[r²SCAN+rVV10] Cr(110) on LaScO3(100) (orthorhombic perovskite structure) (remark: this method failed a lab check: a work of adhesion's change between two substrates): work of separation = 2.12 J/m^2, effective work of adhesion min(W_sep, 2γ_metal) = 2.12 J/m^2, Young's contact angle = 109 °
[DFT-r2SCAN] MgRh₂Zn₂ in No. 127: dNN(Rh–Zn) = 2.50 Å, dNN(Mg–Zn) = 2.71 Å
[DFT-r2SCAN] LaCoGe₂ in No. 63: hardening of the highest Raman-active phonon for 1% linear compression = 13.6 cm-1
[r²SCAN+U] CaV₂O₆ in No. 149: compression modulus = 40 GPa; vs experimental value: CaV2O6 (C2/m): bulk modulus 49.1 GPa (powder, high-pressure synchrotron X-ray diffraction)
[rVV10] C6F8O4 in P-1, at 6 GPa: min. optical phonon freq. at Γ (imag. as negative) = 82.92 cm-1
[rSCAN] KrF3 in P21/c (remark: doubtful): harmonic average of the effective mass of holes over crystal directions = 6.310 m₀
[DFT-r2SCAN] defect stannite ZnGa₂Se₄: vibrational Helmholtz energy A_vib at 50 K = 29 meV per atom, vibrational Helmholtz energy A_vib at 100 K = 24 meV per atom, vibrational Helmholtz energy A_vib at 200 K = 4 meV per atom, vibrational Helmholtz energy A_vib at 298 K = -28 meV per atom, vibrational Helmholtz energy A_vib at 600 K = -168 meV per atom, vibrational Helmholtz energy A_vib at 1000 K = -414 meV per atom
[r²SCAN+U] MnNb₃(PO₄)₆ in No. 1: site-resolved magnetic moment (Mn) = 3.34 μ_B
[DFT-PBEsol] BiInO₂S in No. 99, on the lattice of BiGaO2S: min. optical phonon freq. at Γ (imag. as negative) = 101.4 cm-1, ε∞ (isotropic average) = 7.319, long-wavelength refractive index n∞ averaged over polarisation directions = 2.705, birefringence (ne − no) = -0.364
[r²SCAN + spin-orbit coupling] H-phase Ti₂CS (remark: The undoped crystal's own electrons and holes change the coefficient by 10 μV/K or more up to 10²¹ per cm³ at 300 K, up to 10²¹ at 600 K and up to 10²¹ at 900 K, and the second set's often at heavier doping and lower temperature too. Those values, of which some even have their sign reversed, hang on the overlap, and on giving electrons and holes the same relaxation time. r2SCAN can close a real gap): thermopower S (undoped, a direction, 600 K) = -24 μV K⁻¹, thermopower S (undoped, a direction, 900 K) = -21 μV K⁻¹, Seebeck tensor component Scc at 300 K without doping = -29 μV K⁻¹, Seebeck tensor component Scc at 600 K without doping = -42 μV K⁻¹, Seebeck tensor component Scc at 900 K without doping = -49 μV K⁻¹
[r²SCAN+rVV10] C₄H₄N₄O in No. 14: avg. Bader vol. (C) = 8.6 Å^3, avg. Bader vol. (H) = 5.1 Å^3, avg. Bader vol. (O) = 16.3 Å^3, avg. Bader vol. (N) = 15.9 Å^3
[DFT-r2SCAN] MgAu₂(SO₄)₄ in No. 43: energy separation between the two highest valence bands = 0.00 eV
[r²SCAN+U] NiMnP2O7 in C2, at 300 K: third-order anharmonic force in classically sampled thermal configurations as a percent of the harmonic force = 13, tunnelling contribution as a percentage of thermal conductivity = 26
[DFT-r2SCAN] Pd7ZnBi2As2 in C2/m: worst-axis resistivity scaling figure of merit ρ0 × λ = 38.2 ×10⁻¹⁶ Ω m²
[DFT-HSE06] BPS₄(001) slab in No. 23, top layer 2 S, then BP, from the bulk band edges: surface ionization potential (IP) = 6.57 eV
[DFT-r2SCAN] PbTi₂O₅ in No. 55: shear modulus = 61 GPa, modulus of elasticity = 161 GPa
[r²SCAN+rVV10] trigonal MgBr₂ (0001)/orthorhombic Ag₂GeS₃ (110) interface, fit 2: work of separation = 0.161 J/m^2, minimum interfacial distance = 3.54 Å, interface dipole = -0.0371 eV
[r²SCAN with HSE06 band edges] tetragonal scheelite BiVO₄, Vac_Bi center: (+3/+2) CTL above the VBM = 0.34 eV, (+3/+2) CTL below the CBM = 2.95 eV
[r²SCAN+rVV10] K₃USe₄ in No. 13: magnetic moment = 0.00 Bohr magnetons per atom
[DFT-r2SCAN] Sc6Al2N in Fm-3m, (100) surface, ending in Sc4N over Sc2Al2: WF = 3.51 eV
[DFT-r2SCAN] Rb₄P₂S₆·6H₂O(010) slab in No. 14, top layer RbO, then SH₂, from the bulk band edges: conduction band minimum below the vacuum level = 1.26 eV
[DFT-r2SCAN] Sc₂NiZn₃ in No. 166: Bader partial charge averaged over Sc sites = 1.47 e, Bader partial charge averaged over Ni sites = -1.00 e, Bader partial charge averaged over Zn sites = -0.65 e
[DFT-r2SCAN] CaLa₂BSn in No. 12: cell volume per atom = 29.0 Å³/atom
[DFT-HSE06] La2MgRuO6 in R-3, (0001) surface, ending in half a plane of Mg over LaO3, from the bulk band edges: surface ionization potential (IP) = 3.81 eV